LaY3Al2 [Pmc2_1, #26]; r2SCAN; unscreened Drude plasma energy: 1.87 eV; smallest eigenvalue of the unscreened plasma frequency tensor: 1.69 eV; ħω of the lowest plasmon: 12.39 eV; localised surface plasmon Q factor (−ε1/ε2) for 633 nm light: 0.17; solar energy absorption of an opaque layer: 42 %; daylight transmittance of a 10 nm film: 27 %
CrPt [Pmma, #51]; PBEsol (remark: not the ground state; doubtful; without LO-TO splitting); highest-frequency Γ mode without LO–TO splitting: 268 cm-1
Mg4ClF7 [Pm, #6]; PBEsol (remark: doubtful: two programs disagree under PBEsol); volume per atom: 14 Å³/atom
AuAs [P4_2/mmc, #131]; r2SCAN; elastic stiffness constant C11: 133 GPa; elastic stiffness constant C12: 31.4 GPa; elastic stiffness constant C13: 77.8 GPa; elastic stiffness constant C33: 160 GPa; elastic stiffness constant C44: 6.3 GPa; elastic stiffness constant C66: 5.7 GPa
NaSbTeSe [R3m], temperature: 900, bands: hse06, carriers: holes, doping: 19; strained cells' stresses (r2SCAN+rVV10); P-wave modulus (AMSET input): 66 GPa
GaZr4Se8 [R-3m]; r2SCAN+rVV10; formation enthalpy: -1.4 eV per atom
NiO [R-3m, #166]; SCAN+rVV10; volume per atom: 9 Å³/atom [measured: NiO (Fm-3m): volume 9.12 Å³/atom (diffraction)]
ordered Sn0.125Si0.875 [P-4m2, #115], -1% biaxial strain in the (001) plane; PET-MAD-S 1.6 (machine-learned potential); volume per atom: 22 Å³/atom
NaPb2IrO6 [R3]; r2SCAN; electronic density of states N(EF) with SO coupling: 0.37 per eV per atom
ordered TlI0.5Cl0.5 [R3m, #160]; r2SCAN shifted to the HSE06 gap with spin–orbit coupling; refractive index n (λ → ∞): 2.32; electronic contribution to the dielectric constant: 5.39; refractive index at 589 nm: 2.52; Δn (long-wavelength limit): 0.132; birefringence value (Δn) at λ = 589 nm: 0.184; direct absorption edge (α = 1 μm⁻¹): 2.70 eV
Ag3O4 [P21/c]; r2SCAN; average net Bader charge per Ag atom: 1.14 e; average net Bader charge per O atom: -0.86 e
MgLi2SiS4 [I-42m, #121]; PET-MAD-S 1.6 (machine-learned potential); volume per atom: 20 Å³/atom
CdSb2 [I4_122, #98]; TM; volume per atom: 30 Å³/atom
La2RhPtZn4 [Amm2]; r2SCAN; orbital-resolved DOS at EF for La 5d (eV⁻¹ per La atom): 0.71; orbital-resolved DOS at EF for La 4f (eV⁻¹ per La atom): 0.11; orbital-resolved DOS at EF for Rh 4d (eV⁻¹ per Rh atom): 0.33; orbital-resolved DOS at EF for Pt 5d (eV⁻¹ per Pt atom): 0.13; orbital-resolved DOS at EF for Zn 3d (eV⁻¹ per Zn atom): 0.008
Pd2SnTe [P-6m2, #187]; r2SCAN; 5s orbital population per Te atom (occupied states): 1.8; occupied Te 5s band center relative to the Fermi level: -12.00 eV; 5p orbital population per Te atom (occupied states): 4.2; occupied Te 5p band center relative to the Fermi level: -3.77 eV
Ca2NiSbO6 [P21/m]; r2SCAN+U; Sb NQCC (absolute value): 138 MHz; highest ν_NQR(Sb): 37.5 MHz
K3Hg4F12 [Im-3]; r2SCAN; volume per atom: 18 Å³/atom
SrC2O4·H2O [P-1, #2]; r2SCAN; K/μ: 2.37; longitudinal wave velocity: 4.45 km s⁻¹; transverse acoustic velocity: 2.31 km s⁻¹; average sound velocity: 2.59 km s⁻¹; Debye characteristic temperature: 334 K; minimum phonon thermal conductivity: 0.95 W/mK
Sb8Se3 [R-3m, #166]; r2SCAN+rVV10; formation enthalpy: -0.1 eV per atom
PdSbS [Pca2_1, #29]; r2SCAN; perceptual lightness L*: 74; a* coordinate in CIELAB color space: 2; CIE b*: 4; metric chroma C*ab: 4
Fr2KSb [P6_3/mmc, #194]; r2SCAN+rVV10; formation enthalpy: -0.5 eV per atom
SrMgZn4 [P6/mmm]; r2SCAN+SOC; formation enthalpy: -0.2 eV per atom
C15 NbCr2, +0.5% biaxial strain in the (001) plane; HSE06; theoretical bandgap: 0.0 eV
SiB3C16 glass (mass density 2.049 g cm⁻³); r2SCAN+rVV10 (remark: a learned potential made the glass; this method failed its lab check; its conductivities tend to be low); harmonic (Allen-Feldman) thermal conductivity at 600 K: 2.29 W/mK